Computed values

Task: estimate the PBEsol0 result for ordered Ge0.625Si0.375 in P3m1, No. 156.
Answer: calculated band-gap energy 1.46 eV

Task: estimate the r2SCAN meta-GGA result for La2YbSb4 in P-4m2, No. 115.
Answer: calculated band-gap energy 0.00 eV

Q: What does DFT (PBE) give for Cr3Si-type Ti3Hg?
A: The calculated band-gap energy is 0.00 eV.

Q: What does r2SCAN meta-GGA give for Ti6Nb2N in P-3m1?
A: The calculated band-gap energy is 0.00 eV.

Q: What does HSE06 hybrid DFT give for lutetium sesquiselenide in Pnma, No. 62?
A: The calculated band-gap energy is 1.45 eV.

Q: What does rSCAN give for MgCd3Zn4O8 in Pm?
A: The calculated band-gap energy is 0.72 eV.

Q: What does GW (G0W0@PBEsol) give for 2H-stannic sulfide (under biaxial strain of -1% in the (0001) plane)?
A: The calculated band-gap energy is 2.04 eV.
When unstrained SnS2 (2H, P-3m1) is measured, the band gap is 2.2 eV (indirect).

Q: What does GFN1-xTB (tight binding) give for cubic boron monophosphide (under uniaxial strain of -1.5% in the [111] direction, other dimensions fixed)?
A: The calculated band-gap energy is 1.99 eV.
Measurements on unstrained BP (adamantine, F-43m) find a band gap of 2.0 eV (300 K).

Task: estimate the HSE06 hybrid DFT result for LaAsTe in Pnma, No. 62.
Answer: calculated band-gap energy 0.43 eV

Task: estimate the DD-r2SCANH with spin-orbit coupling result for CsPb2Nb3O10 in P4/mmm.
Answer: calculated band-gap energy 3.10 eV

Q: What does r2SCAN+rVV10 give for NaOsAlH6 in F-43m, No. 216?
A: The calculated band-gap energy is 3.20 eV.

Q: What does DFT (PBE) give for Cs2Au2Si in Fd-3m?
A: The calculated band-gap energy is 0.00 eV.

Task: estimate the HSE06 hybrid DFT result for K2Sr2ThO5 in C2/m, No. 12.
Answer: calculated band-gap energy 5.15 eV

Q: What does r2SCAN meta-GGA give for BaFeN2 in Cmce, No. 64?
A: The calculated band-gap energy is 0.49 eV.

Q: What does DFT-LDA give for a two-dimensional crystal of hafnium pentatelluride in Cmcm, No. 63 (1 monolayer)?
A: The calculated band-gap energy is 0.00 eV.
Measurements on bulk HfTe5 (Cmcm) find a band gap of 0.03 eV (single crystal, Arrhenius fit of resistivity).

Task: estimate the r2SCAN meta-GGA result for Cs2LuInF6 in Fm-3m, No. 225.
Answer: calculated band-gap energy 4.13 eV

Task: estimate the GW (G0W0@PBE) result for ordered Al0.5In0.5P in P-4m2, No. 115.
Answer: calculated band-gap energy 2.08 eV
When Al0.5In0.5P (alloy, F-43m) is measured, the smallest direct gap is 2.61 eV (film, 6e+17 carriers per cm³, p-type cladding layer in laser structure, photoreflectance).

Q: What does GW (G0W0@LDA) give for β-cristobalite silicon(IV) oxide in I-42d, No. 122?
A: The calculated band-gap energy is 9.17 eV.
Measurements on SiO2 (phase not stated) find a band gap of 9.2 eV.

Q: What does HSE06+D3 give for thallium dilead pentabromide in I4/mcm, No. 140?
A: The calculated band-gap energy is 3.79 eV.

Q: What does rev-vdW-DF2 give for Ta3NbC4 in Cmmm (-2% uniaxial strain along [010])?
A: The calculated band-gap energy is 0.00 eV.

Task: estimate the r2SCAN+rVV10 result for Rb2LiGaF6 in Fm-3m, No. 225.
Answer: calculated band-gap energy 7.47 eV

Task: estimate the DFT-LDA result for 3C-carborundum (uniaxial strain ε = +1.5% along [111]).
Answer: calculated band-gap energy 1.25 eV
Measurements on unstrained SiC (β (cubic, 3C), F-43m) find a band gap of 2.3 eV.

Q: What does HSE06 hybrid DFT give for Li5AgAs2 in P-4m2, No. 115?
A: The calculated band-gap energy is 1.54 eV.

Task: estimate the GLLB-SC result for the (110) surface of cubic BAs in F-43m (20.4 Å film).
Answer: calculated band-gap energy 0.75 eV
In the lab, BAs (cubic, F-43m) shows a band gap of 2.1 eV (single crystal, (110) face, approximate, interior of cleaved surface, p-type, possible tip-induced band bending, scanning tunnelling spectroscopy).

Q: What does HSE06 hybrid DFT give for Cs2Hf(BO3)2 in R-3m?
A: The calculated band-gap energy is 5.71 eV.

Q: What does DD-r2SCANH with spin-orbit coupling give for matlockite-type bismuth(III) oxyiodide?
A: The calculated band-gap energy is 2.21 eV.
In experiments on BiOI (P4/nmm), the band gap is 1.76 eV.

Task: estimate the HSE06 hybrid DFT result for Na2Ba2OTe2 in Pccm.
Answer: calculated band-gap energy 2.50 eV

Task: estimate the DFT-LDA result for Sb2SeTe2 in R3m (+1% uniaxial strain along [1-100], other dimensions held).
Answer: calculated band-gap energy 0.18 eV
When unstrained Sb2SeTe2 (alloy, R-3m) is measured, the band gap is 0.42 eV (98 K, FTIR).

Task: estimate the DFT (PBE) result for Pt3Au in Pm-3m, No. 221.
Answer: calculated band-gap energy 0.00 eV

Task: estimate the DFT (PBEsol) result for V3S2 in R32, No. 155 (lattice parameters set to Ni3S2 values).
Answer: calculated band-gap energy 0.00 eV

Q: What does HSE06 hybrid DFT give for K2CdSiTe4 in C2, No. 5?
A: The calculated band-gap energy is 2.35 eV.

Task: estimate the RPBE result for CaF2-type cobalt disilicide.
Answer: calculated band-gap energy 0.00 eV